{"formula": "YPd2Cu3", "sg": "P6/mmm", "xc": "DFT-r2SCAN", "mean imaginary dielectric constant ε₂ due to interband transitions at wavelengths of 800 to 2500 nm": 50}
{"formula": "triclinic SrCo(CO3)2", "sg": "P-1", "xc": "r2SCAN+U", "heat of formation [eV per atom]": -2.0}
{"formula": "(100)-oriented orthorhombic Bi2InS4 surface", "sg": "Pbam", "case": "top layer S, then S and Bi", "xc": "DFT-r2SCAN", "γ_surf [J/m²]": 0.3}
{"formula": "orthorhombic BaY2TiO6", "sg": "Pnma", "xc": "DFT-r2SCAN", "D_calc [g cm⁻³]": 5.11, "energy relative to the most stable decomposition products [meV per atom]": 81, "cohesive energy per atom [eV per atom]": 6.76}
{"formula": "trigonal RuIrF6", "sg": "P312", "case": "temperature: 300 K", "xc": "DFT-r2SCAN", "median MFP of heat-carrying phonons [nm]": 44, "median heat-carrier speed [km/s]": 2.5, "median phonon lifetime (heat-carrying modes) [ps]": 16}
{"formula": "ZrVRh6", "sg": "P4/mmm", "case": "neutral Rh-on-V antisite, 32-atom cell", "xc": "r2SCAN+D3(BJ)", "electronic density of states near the Fermi level (within about 0.4 eV) [states/eV per atom]": 0.818}
{"formula": "beta-indium(II) selenide", "case": "substitutional Cl on the Se site, growth conditions giving the lowest defect formation energy", "xc": "r2SCAN+rVV10 with HSE06 band edges", "remark": "further charges may be stable", "charge-state +1 formation energy (EF at the VB maximum) [eV]": 0.05, "charge-state -1 formation energy (EF at the VB maximum) [eV]": 2.33}
{"formula": "(110)-oriented monoclinic ordered Mg0.25Zn0.75F2 surface", "sg": "Cm", "case": "top layer F, then F and Mg, from the bulk band edges", "xc": "DFT-r2SCAN", "VBM depth below vacuum [eV]": 8.2}
{"formula": "rhombohedral KScSe2", "sg": "R-3m", "xc": "r2SCAN+rVV10 shifted to the HSE06 gap", "ordinary refractive index at 589 nm": 2.66, "refractive index nc at 589 nm": 2.40}
{"formula": "tetragonal CoRh2", "sg": "P4/nmm", "xc": "DFT-r2SCAN", "Fermi-level density of states [per eV per atom]": 1.12}
{"formula": "orthorhombic Ga2In4AsSb5", "sg": "Pmm2", "xc": "SCAN", "remark": "doubtful: it includes the strain energy of another functional's geometry", "heat of formation [eV per atom]": -0.2}
{"formula": "cubic YInF6", "sg": "Fm-3m", "xc": "DFT-r2SCAN", "remark": "has imaginary modes", "low-frequency dielectric constant": 6}
{"formula": "orthorhombic Sr2RhPt", "sg": "Amm2", "xc": "DFT-r2SCAN", "real permittivity ε′ at 633 nm": 5.2, "ε2 at 633 nm": 13}
{"formula": "cubic Ba2GaNbO6", "sg": "Fm-3m", "case": "O vacancy", "xc": "DFT-HSE06", "charge-state transition level (−1/−2) referenced to the VBM [eV]": 4.40, "charge-state transition level (−1/−2) under the CBM [eV]": 0.41}
{"formula": "TlGdSiSe4", "sg": "P21", "xc": "r2SCAN+rVV10", "electron DOS mass mde [m₀]": 3.4, "effective density of states for electrons at T = 300 K [cm⁻³]": 1.6e+20, "E(next same-spin CB) − E(lowest CB) [eV]": 0.03, "hole mass [m₀]": 0.91, "valence-band density-of-states effective mass [m₀]": 1.6, "Nv at 300 K [cm⁻³]": 5.2e+19}
{"formula": "NiP2", "sg": "Pnnm", "xc": "SCAN", "electronic density of states near the Fermi level (within about 0.2 eV) [states/eV per atom]": 0.182}
{"formula": "monoclinic TaNi2Te3", "sg": "P2_1/m", "xc": "r2SCAN+rVV10", "resistivity–mean free path product along the worst axis [×10⁻¹⁶ Ω m²]": 277}
{"formula": "tetragonal KSb4F13", "sg": "I-4", "xc": "DFT-r2SCAN", "convex hull distance ΔE_hull [meV per atom]": 0.0, "cohesive energy per atom [eV per atom]": 3.83, "D_calc [g cm⁻³]": 4.42, "spin-orbit-corrected formation energy per atom [eV per atom]": -2.576, "lab value": "density 4.32 g/cm³ (measured density)"}
{"formula": "orthorhombic germanium(II) sulfide", "sg": "Pnma", "xc": "optB86b-vdW", "heat of formation [eV per atom]": -0.3, "lab value": "formation enthalpy -69 kJ/mol (298 K)"}
{"formula": "sodium chloride (110) (Fm-3m) grown on antimony selenide (101) (Pnma), lattice match 3", "xc": "r2SCAN+rVV10 with HSE06 band edges", "valence band discontinuity ΔEv (positive if higher in NaCl) [eV]": -1.89, "conduction band discontinuity ΔEc (positive if higher in NaCl) [eV]": 3.46}
{"formula": "rhombohedral SrZrN2", "sg": "R-3m", "xc": "DFT-r2SCAN", "magnetic moment [μB/atom]": 0.0}
{"formula": "tetragonal CrVAsO6", "sg": "P4_2nm", "xc": "r2SCAN+U shifted to the HSE06 gap", "ordinary refractive index at 589 nm": 2.49, "refractive index nc at 589 nm": 2.56}
{"formula": "10H-zinc monosulfide", "case": "(11-20)-plane biaxial strain: -1.5%", "xc": "DFT-r2SCAN", "remark": "without LO-TO splitting", "top zone-centre optical mode [cm-1]": 350, "lab value": "unstrained ZnS (F-43m): highest zone-centre phonon 276.9 cm⁻¹ (inelastic neutron scattering at room temperature)"}
{"formula": "trigonal ordered W0.75Mo0.25Se1.5S0.5", "sg": "P3m1", "xc": "HSE06+SOC", "intrinsic S at 600 K [μV/K]": -169, "intrinsic S at 900 K [μV/K]": -127}
{"formula": "hexagonal K2HfH6", "sg": "P-62m", "case": "H self-interstitial", "xc": "r2SCAN with HSE06 band edges", "charge-state transition level (+1/−1) referenced to the VBM [eV]": 2.86, "charge-state transition level (+1/−1) under the CBM [eV]": 2.03}
{"formula": "hexagonal Ca3C3Se", "sg": "P-6m2", "xc": "r2SCAN+SOC", "intrinsic a-axis conductivity per unit relaxation time (σa/τ) at T = 900 K [×10¹⁸ per Ω m s]": 0.0015, "intrinsic σ/τ along c at 900 K [×10¹⁸ per Ω m s]": 0.0025}
{"formula": "monoclinic ordered NaHf0.5Zr1.5N3", "sg": "Cm", "xc": "DFT-HSE06", "remark": "doubtful: it includes the strain energy of another functional's geometry", "energy of mixing ΔE_mix (reference states: NaHf2N3 and NaZr2N3, both in space group P-3m1) [meV per atom]": 0.226}
{"formula": "cubic La21Co8Sn7C12", "sg": "Fm-3m", "xc": "DFT-r2SCAN", "Fermi-level density of states [per eV per atom]": 0.51}
{"formula": "monoclinic MgCoMn3O8", "sg": "C2/m", "xc": "r2SCAN+U", "electron DOS mass mde [m₀]": 2.6, "effective density of states for electrons at T = 300 K [cm⁻³]": 1.1e+20, "E(next same-spin CB) − E(lowest CB) [eV]": 0.45, "opposite-spin CB edge relative to the overall CB minimum [eV]": 0.69, "hole mass [m₀]": 1.9, "valence-band density-of-states effective mass [m₀]": 1.8}
{"formula": "monoclinic Hf4Zr2CN5", "sg": "C2/m", "case": "neutral Hf vacancy, simulation box of 36 atoms", "xc": "MS0", "electronic density of states near the Fermi level (within about 0.4 eV) [states/eV per atom]": 0.209}
{"formula": "monoclinic Hf3Te4", "sg": "C2/m", "case": "pressurized to 4.5 GPa", "xc": "DFT-PBEsol", "electronic density of states near the Fermi level (within about 0.2 eV) [states/eV per atom]": 0.444}
{"formula": "monoclinic ordered AgTe0.5SeS0.5", "sg": "Cc", "case": "holes", "xc": "r2SCAN+SOC", "remark": "The undoped crystal's own electrons and holes change the coefficient by 10 μV/K or more up to 10¹⁸ per cm³ at 600 K and up to 10¹⁹ at 900 K, and the second set's often at heavier doping and lower temperature too. Those values hang on the gap, and on giving electrons and holes the same relaxation time. r2SCAN usually makes a gap too narrow. HSE06 gives these bands a gap of 1.24 eV", "thermoelectric power (TEP) at 600 K with doping of 1e+18 per cubic centimetre [μV/K]": 632, "thermoelectric power (TEP) at 600 K with doping of 1e+19 per cubic centimetre [μV/K]": 446, "thermoelectric power (TEP) at 600 K with doping of 1e+20 per cubic centimetre [μV/K]": 257, "thermoelectric power (TEP) at 600 K with doping of 1e+21 per cubic centimetre [μV/K]": 98}